Simulation summary

With r²SCAN+rVV10, we obtain for fcc Au(110) deposited on sillenite Bi12SiO20(110) a shortest film–substrate distance of 2.28 Å and an interface dipole potential step ΔV of 1.24 eV.

With r2SCAN, we obtain for orthorhombic Hf6FeRh5 (Cmmm) an avg. Bader vol. (Hf) of 13.5 Å3, an avg. Bader vol. (Fe) of 16.9 Å3 and an avg. Bader vol. (Rh) of 21.3 Å3.

With r2SCAN, we obtain for cubic HoTl (Pm-3m) a phonon free energy at 50 K of 11 meV per atom, a phonon free energy at 100 K of 0.0 meV per atom, a phonon free energy at 200 K of -38 meV per atom, a phonon free energy at 298 K of -89 meV per atom, a phonon free energy at 600 K of -288 meV per atom and a phonon free energy at 1000 K of -612 meV per atom.

Calculations on Li on Ca's site in CaSnO3 (R-3) (in the growth that favours it most) with r²SCAN with HSE06 band edges yield a defect formation enthalpy with the Fermi energy at midgap of 0.82 eV.

Calculations on tetragonal CsSn2Cl5 (I4/mcm) with r²SCAN+rVV10 yield a volume of 30.0 Å^3/atom. As measured, it has a volume of 30.91 Å³/atom (diffraction).

With r²SCAN + spin-orbit coupling, we obtain for holes in monoclinic AgAsO3 (C2/m) (remark: The undoped crystal's own electrons and holes change the coefficient by 10 μV/K or more up to 10¹⁹ per cm³ at 900 K, and the second set's often at heavier doping and lower temperature too. Those values, of which some even have their sign reversed, hang on the gap, and on giving electrons and holes the same relaxation time. r2SCAN usually makes a gap too narrow. HSE06 gives these bands a gap of 1.97 eV) a S (900 K, doping 1e+18 cm⁻³) of -4 μV/K, a S (900 K, doping 1e+19 cm⁻³) of 530 μV/K, a S (900 K, doping 1e+20 cm⁻³) of 360 μV/K and a S (900 K, doping 1e+21 cm⁻³) of 171 μV/K.

With r2SCAN, we obtain for monoclinic LaNi3As2 (C2/m) an unscreened Drude plasma energy of 2.86 eV, a lowest of the three principal unscreened plasma energies of 2.40 eV, a lowest plasmon frequency of 15.71 eV, a solar-weighted absorptance of an optically thick sample of 47 %, a daylight transmittance of a 10 nm film of 30 % and a hyperbolic window width of 0.00 eV.

Calculations on orthorhombic V6Fe5Ru (Immm) with r²SCAN + spin-orbit coupling yield a MAE/V of 0.030 MJ/m³, a magnetic anisotropy energy (MAE) of 0.0026 meV per magnetic atom and a total spin magnetisation (μ₀M_spin) of 0.37 T.

Calculations on M-type LuTaO4 (C2/c) with r2SCAN yield an average linear thermal expansivity at T = 300 K of 7.4 10⁻⁶/K, an average linear thermal expansion coefficient between 300 and 1000 K of 8.5 10⁻⁶/K, a fully quasi-harmonic thermal expansion coefficient at 300 K of 7.9 10⁻⁶/K, a mode-averaged Grüneisen parameter ⟨γ⟩ at T = 300 K of 1.41, a (∂P/∂T)_V at 300 K of 3.7 MPa/K and a zero-point volume expansion of 0.59 % of volume.

Calculations on tetragonal MgNi2Pd5 (P4/mmm) (double counting: fixed, bands: pbesol, kelvin: 600) with PBEsol+DMFT at 600 K with a fixed double counting, paramagnetic yield a DMFT bandgap E_g in the PM phase of 0.0 eV, an effective mass enhancement from dynamical mean-field theory of 1.88, a DMFT electronic specific heat coefficient per formula unit of 51.4 mJ/(mol K²), a largest long-lived local moment along one axis in paramagnetic DMFT of 0.65 μB and a largest instantaneous local magnetic moment along one axis from DMFT of 1.08 μB.

With r2SCAN, we obtain for tetragonal Y5MgCu4 (P4/mmm) a volume of 22.2 Å^3/atom.

With SOGGA, we obtain for orthorhombic TaAlSi (Fdd2) a density of electronic states g(E) within roughly 0.2 eV on either side of the Fermi level of 0.309 states/eV per atom.